Crystal  Symmetry  System  Functional  Estimated lowest 4f→5d absorption energy of Ce³⁺ [eV]
SrO  Pm-3m  -  r2SCAN+U ΔSCF, scaled to measurement  2.91
LaGdO3  Pnma  site: Gd  PBEsol ΔSCF, scaled to measurement  2.71
Rb6BaCa4Zr3O14  C2/m  -  r2SCAN+U ΔSCF, scaled to measurement  1.96
LaLuO3  R-3  site: La1  r2SCAN+U ΔSCF, scaled to measurement  1.28